First-principles data

When Li2NiAlO4 [P-1] (double counting: following, kelvin: 600) is calculated with PBEsol+DMFT at 600 K, paramagnetic, the paramagnetic DFT+DMFT gap is 0.0 eV, the maximum persistent local magnetic moment along one axis in the paramagnetic state (DMFT) is 1.0 μB and the largest equal-time local moment along one axis in DMFT is 1.34 μB.
We ran PBE on Cs₂Ag₂TiTe₄ [P4₂/mcm] (NM calculation) and found that its V/N is 37 Å³ per atom.
When VWSi₄ [Cmmm] is calculated with PET-OMat-S (machine-learned potential) (remark: without LO-TO splitting), the top zone-centre optical mode is 417 cm-1.
When Re₄Tc [Cmcm] is calculated with r2SCAN, the mass density is 19.17 g/cc, the ΔE vs. competing phases is 2 meV/atom, the cohesive energy per atom is 7.29 eV per atom and the DOS at the Fermi level is 0.75 per eV per atom.
We ran r2SCAN+U on NiVF₄ [Cmmm] and found that its stabilisation energy of spiral magnetic order with respect to the lowest-energy collinear order is 0.2 meV per magnetic atom, its turn angle per unit length of the magnetic spiral is 186 ° per nm, its spin-spiral wavelength λ is 19 Å and its deviation from collinearity of the nearest mutually rotated spins in the spin spiral is 59 degrees.
When MnFeNi [P3m1] is calculated with PBEsol, the bulk elastic modulus is 279 GPa.
When Cu₂AuTaTe₄ [P4̄2m] is calculated with r2SCAN+D3, the mass density is 7.83 g/cc and the ΔE vs. competing phases is -7 meV/atom.
We ran r2SCAN on Ra₃SiO₅ [P4̄3m] and found that its mass density is 7.31 g/cc, its ΔE vs. competing phases is 88 meV/atom and its cohesive energy per atom is 5.50 eV per atom.
As measured, NiCrO4 (Cmcm) has a volume of 11.51 Å³/atom (diffraction). When NiCrO₄ [Cmcm] is calculated with HSE06, the V/N is 12 Å³ per atom.
We ran PBEsol on 2H-CuScO2 [P63/mmc] and found that its bulk elastic modulus is 150 GPa.
We ran an independent-particle absorption spectrum (r2SCAN, shifted to HSE06's gap) on KGa₅Sn₈O₁₆ [I4̄] and found that its refractive-index anisotropy at 589 nm is 0.042, its RI at 589 nm is 1.98 and its calculated optical absorption edge minus bandgap is 0.08 eV.
We ran PBEsol on RuReO₄ [Pc] and found that its V/N is 11 Å³ per atom.
We ran r2SCAN on Pd2Ga3 [P-3m1] and found that its total magnetic moment per atom is 0.0 Bohr magnetons per atom.
We ran r2SCAN on Zr2MoAu [P4/mmm] and found that its mass density is 10.28 g/cc, its ΔE vs. competing phases is 0 meV/atom and its DOS at the Fermi level is 0.78 per eV per atom.
We ran r2SCAN on KCuSe [P4/nmm] (no spin) and found that its mass density is 4.41 g/cc and its cohesive energy per atom is 3.15 eV per atom.
We ran r2SCAN on LiSnS₂ [R3̄m] and found that its formation energy per atom is -0.8 eV per atom.